Simulation summary

## baddeleyite-type hafnium(IV) oxide, C-on-O substitution
PBE0 results
(4+/3+) transition level above the valence band: 3.00 eV
(3+/+) transition level above the valence band: 3.25 eV
(+/2-) transition level above the valence band: 3.36 eV

## OsCuAl (P4/nmm)
GGA-PBEsol results
min. optical phonon freq. at Γ (imag. as negative): 83.53 cm^-1

## Sc₃AsSe (P4/nmm)
GGA-PBEsol results
modulus of elasticity in shear: 54 GPa
Young's modulus (Y): 135 GPa

## 4H-carborundum (P6₃mc), antisite C on the Si sublattice adjacent to a F-on-C substitution
HSE results
pair binding energy (p-type limit, E_F = E_v, isolated defects minus complex): 1.77 eV
pair binding energy (E_F = E_v + E_g/2, isolated defects minus complex): 1.53 eV
pair binding energy (n-type limit, E_F = E_c, isolated defects minus complex): 2.39 eV
pair binding energy (neutral defects, isolated defects minus complex): 2.22 eV

## alpha-cristobalite germanium(IV) oxide, neutral vacant Ge site, Ge-rich environment, 24 atoms per supercell
PET-OMat-S (machine-learned potential) results
formation energy: 11.40 eV

## Cs₂ZnGe₃Se₈ (P2₁2₁2₁)
BEEF-vdW results
lattice constant a: 7.780 Å
lattice parameter b: 13.559 Å
c lattice constant: 18.197 Å
expt.: a = 7.576, b = 12.619, c = 17.654 Å (293 K, diffraction, on the paper's own axes)

## lautite (CuAsS) (Pnma)
r2SCAN with spin–orbit coupling results
remark: The undoped crystal's own electrons and holes change the coefficient by 10 μV/K or more up to 10¹⁹ per cm³ at 300 K, up to 10²⁰ at 600 K and up to 10²⁰ at 900 K, and the second set's often at heavier doping and lower temperature too. Those values, of which some even have their sign reversed, hang on the overlap, and on giving electrons and holes the same relaxation time. r2SCAN can close a real gap. HSE06 gives these bands a gap of 0.57 eV
Seebeck coefficient along c at zero doping and T = 300 K: 15 μV/K
Seebeck coefficient along c at zero doping and T = 600 K: 60 μV/K
Seebeck coefficient along c at zero doping and T = 900 K: 94 μV/K

## ScPd5 (P-62m)
r²SCAN results
unscreened Drude plasma energy: 4.78 eV
unscreened plasma energy (minimum over polarisation directions): 4.33 eV
position of the lowest plasmon resonance: 8.93 eV
plasmonic quality factor −ε_1/ε_2 at 633 nm: 0.24
solar absorptance of an opaque sample: 40 %
visible light transmittance of a 10 nm film: 20 %

## amorphous Sn₀.₅Al₀.₃₁In₀.₁₉O₁.₇₅
r²SCAN results
remark: a learned potential made the glass
static relative permittivity: 13.127

## BaSc₄Al₅ (P4/mmm)
r²SCAN results
electric field gradient (EFG) V_zz at barium nuclei: -15.8 ×10²¹ V/m²
asymmetry parameter of the electric field gradient at Ba: 0.00
Ba quadrupolar coupling constant C_Q (absolute value): 90.3 MHz
Ba NQR frequency ν_NQR (highest line): 45.2 MHz

## Sr₃Al₃Si₂SbO₁₄ (P321)
GGA-PBEsol results
static dielectric constant: 11.4

## CaIn2F8 (C2/m)
r²SCAN results
calculated slope of the minimum direct gap vs. ln(V/V_0): -3.94 eV
bulk modulus B: 63.2 GPa

## ScCo2Sn (Fm-3m), at 5 GPa
DFT-LDA results
calculated bandgap: 0.00 eV

## Na₂RhF₆ (P3̄1m)
GGA-PBEsol results
electronic density of states near the Fermi level (within about 0.4 eV): 0.563 states/eV per atom
spin polarization near the Fermi level: -58.99 %
largest local spin magnetic moment μ_spin: 0.524 Bohr magnetons

## K₂ThBr₆ (P2₁/c)
r2SCAN+rVV10 results
occupied Br 4p band center relative to the valence band maximum: -0.92 eV

## Pa-3 PdAs2(111) on P63/mmc BN(0001)
r2SCAN+rVV10 with HSE06 band edges results
remark: this method failed a lab check: a barrier's change between two metals on one substrate
electron injection barrier: 2.29 eV
hole injection barrier: 3.23 eV

## SnSi₃O₈ (P4̄m2)
LAK results
remark: doubtful: it includes the strain energy of another functional's geometry
ΔH_mix relative to SiO₂ (Fd3̄m) and SnO₂ (Fd3̄m): 34.55 meV atom⁻¹

## ZrRhAl₂ (P4/mmm), Sn-on-Al substitution, 1 out of 16
HSE results
substitution energy: 0.83 eV

## CaRhAs₂ (Pnma)
r²SCAN results
mean Bader charge on calcium atoms: 1.41 e
mean Bader charge on rhodium atoms: -0.33 e
mean Bader charge on arsenic atoms: -0.54 e

## SrMg₂Ag₂ (I4/mmm)
r²SCAN results
C11: 53.5 GPa
C12: 36.1 GPa
C13: 36.3 GPa
C33: 68.9 GPa
C44: 19.4 GPa
C66: 18.3 GPa

## Zn₃GaB₆PO₁₂ (R3m)
r²SCAN results
Ga quadrupolar coupling constant C_Q (absolute value): 44.7 MHz
Ga NQR frequency ν_NQR (highest line): 22.4 MHz
electric field gradient (EFG) V_zz at boron nuclei: 0.37 ×10²¹ V/m²
asymmetry parameter of the electric field gradient at B: 0.37
B quadrupolar coupling constant C_Q (absolute value): 0.361 MHz
B NQR frequency ν_NQR (highest line): 0.184 MHz

## AgGeTe3 (Cc)
r2SCAN+rVV10 results
hole effective mass perpendicular to the bc plane: 1.4 mₑ
effective hole mass parallel to b: 1.4 mₑ
c-axis hole mass m_h,c: 2.7 mₑ

## BaSi₇P₁₀ (011̄) (P1), terminated by a half layer of P, with Si and P beneath and, on the other side, terminated by a half layer of P, with P and Si beneath
r²SCAN results
surface energy γ̄ (mean of top and bottom surfaces): 0.87 J/m2
average isotropic surface stress (positive = tensile): 1.1 N/m

## manganese disulphide (P6₃/mmc)
rev-vdW-DF2 results
electronic density of states near the Fermi level (within about 0.4 eV): 0.531 states/eV per atom
spin polarization near the Fermi level: 69.45 %
largest local spin magnetic moment μ_spin: 1.171 Bohr magnetons
expt.: MnS2 (pyrite, Pa-3): ordered moment 5 μB (for Mn)

## m-gallium monotelluride, cell and ions relaxed in r2SCAN+rVV10
CAM-B3LYP results
calculated bandgap: 4.01 eV
expt.: band gap 1.66 eV (monoclinic layered, photoluminescence)

## ZrBi₃ (Cmcm)
r2SCAN+rVV10 results
ρλ along the worst axis: 27.7 ×10⁻¹⁶ Ω m²

## chalcopyrite ZnSiSb₂
r2SCAN+rVV10 results
remark: without LO-TO splitting
highest phonon wavenumber at q = 0 (without LO–TO splitting): 346 cm^-1

## Sr₃AsBr₃ (Pm3̄m)
TASK results
hole conductivity effective mass (directional harmonic mean): 0.513 mₑ

## zinc orthogermanate (R3̄)
r2SCAN with the gap of HSE06, with independent particles results
largest principal static electronic refractive index n(0): 1.76
Wemple–DiDomenico oscillator energy: 9.7 eV

## PtPd₂NiGe₄ (Pm), uniaxially strained by +1.5% along [001]
WC results
electronic density of states near the Fermi level (within about 0.2 eV): 0.316 states/eV per atom
E(ε) − E(0): 1.302 meV atom⁻¹
uniaxial stress σ (positive in tension): 1.575 GPa

## Sr₂MgPd₄In₃ (P4̄m2)
r²SCAN results
ρ_calc: 6.92 g/cm3

## Gd₅Ru₂O₁₂ (C2/m)
Boltzmann equation in r2SCAN results
relative coherence contribution to the lattice thermal conductivity at room temperature (BTE, r2SCAN): 3.98 %
mean relative phonon linewidth at room temperature (BTE, r2SCAN): 1.29 %